Calculations on rhombohedral Hg₃Zn₄Te₇ (R3m) (ordering with R3m symmetry, 29% of pairs unlike) with r²SCAN yield a calculated bandgap of 0.33 eV.
Calculations on orthorhombic ordered Hg₀.₂₅Zn₀.₇₅S (Amm2) (Imm2 ordering) with LDA yield a calculated bandgap of 0.85 eV.
With HSE06, we obtain for trigonal ordered Hf₀.₅Zr₀.₅Se₁.₅Te₀.₅ (P3m1) a calculated bandgap of 0.00 eV.
Calculations on orthorhombic KInS (Cmcm) with HSE06 yield a calculated bandgap of 0.00 eV.
With DD-RSH-CAM, we obtain for CaMgSe2 (Cmcm) (on the lattice of CaMgS2) a calculated bandgap of 3.70 eV.
Calculations on orthorhombic ZnAu₂(SO₄)₄ (Fdd2) with r²SCAN yield a calculated bandgap of 2.29 eV.
Calculations on the (101̄0) trigonal MgZn₅Se₄Te₂ surface (P31m) (t_film = 6.2 Å) with HSE06 yield a calculated bandgap of 3.29 eV.
With r2SCAN+U, we obtain for rhombohedral Ni₂FeRhO₆ (R3) a calculated bandgap of 0.00 eV.
Calculations on tetragonal CaZrNb₂O₈ (I4̄m2) (shear strain of +4.5% between the [110] and [001] directions) with vdW-DF yield a calculated bandgap of 3.27 eV.
With PBEsol, we obtain for YRh2InGe (P4/nmm) a calculated bandgap of 0.00 eV.
Calculations on Zn2AsI (I-42d) with HSE06 yield a calculated bandgap of 2.14 eV.
With HSE06, we obtain for trigonal Li₄Nb₄WMo₄B₂₇ (P31m) a calculated bandgap of 0.00 eV.
With DD-r2SCANH, we obtain for chalcopyrite beryllium silicon nitride a calculated bandgap of 5.89 eV.
With HSE06, we obtain for VMnGaC (P-3m1) a calculated bandgap of 0.00 eV.
With r2SCAN+D4, we obtain for As4S4 (C2/c) a calculated bandgap of 1.93 eV. In the lab, As4S4 (realgar, P21/c) shows a band gap of 2.5 eV.
With HSE06, we obtain for rhombohedral ordered Ba₀.₅Sr₀.₅SO₄ (R3̄) a calculated bandgap of 7.79 eV.
With HSE06, we obtain for Fe2Ni9Sn (P4/mmm) a calculated bandgap of 0.00 eV.
With rev-vdW-DF2, we obtain for monoclinic AlSbSe₄ (P2/m) a calculated bandgap of 0.00 eV.
Calculations on Ca3Co2O6 (C2/c) with r2SCAN+U yield a calculated bandgap of 1.50 eV. In the lab, Ca3Co2O6 (R-3c) shows a band gap of 1.55 eV (film, 100 nm, optical absorption).
With HSE06, we obtain for a chemically disordered alloy of V₀.₂₅In₁.₇₅O₃ (R3̄c) a calculated bandgap of 1.51 eV.
With HISS, we obtain for CoZr4N5 (I4/m) (no spin) a calculated bandgap of 0.00 eV.
With HSE06, we obtain for tetragonal Ga₂AlN₃ (P4̄m2) a calculated bandgap of 3.20 eV. Experimentally, Ga2AlN3 (alloy, P63mc) has a band gap of 4.09 eV (film, photoluminescence peak).
Calculations on Ta2PtS7 (C2/m) with r2SCAN+rVV10 yield a calculated bandgap of 0.00 eV.
Calculations on monoclinic SiSSe (Cc) with HSE06 yield a calculated bandgap of 3.78 eV.
With rev-vdW-DF2, we obtain for monoclinic Nb₂Te₉ (C2/c) (remark: doubtful: the gap is so narrow that the bands may be crossed or inverted) a calculated bandgap of 0.11 eV.
With WC, we obtain for scheelite-type barium tungstate (-2.4% [001] uniaxial strain) a calculated bandgap of 4.69 eV.
Calculations on tetragonal Ti₄IrRh (P4/mmm) with r²SCAN yield a calculated bandgap of 0.00 eV.
With HSE06, we obtain for CsRb2TaTe4 (I-42m) a calculated bandgap of 2.05 eV.
With TM, we obtain for monoclinic CdPb₂SnS₄ (C2/m) (fixed MgPb₂SnS₄ cell) a calculated bandgap of 0.30 eV.
Calculations on trigonal LaFeIrO₆ (P312) with HSE06 yield a calculated bandgap of 1.54 eV.
With TASK, we obtain for orthorhombic NbV₂Si (Ama2) ((100) biaxial strain, ε = +1%) a calculated bandgap of 0.00 eV.
Calculations on orthorhombic SmSBr (Pmmn) with HSE06 (remark: 4f levels left out) yield a calculated bandgap of 3.69 eV.